Computed values

* Ag (space group Fm-3m): GGA-PBE volume 17.8 Å³/atom; vs lab value: volume 16.87 Å³/atom (diffraction)